First-principles data

| Compound | Symmetry | Method | Energy of Mn²⁺'s emission [eV] |
|---|---|---|---|
| tetragonal CdF<sub>6</sub>Sr<sub>2</sub> | I4/mmm | a hybrid's calculation of manganese's light (HSE06 ΔSCF on r2SCAN+U's structure, scaled to measurement) | 2.33 |
| colquiriite-type CaF<sub>6</sub>GaLi | - | a hybrid's calculation of manganese's light (HSE06 ΔSCF on r2SCAN+U's structure, scaled to measurement) | 2.448 |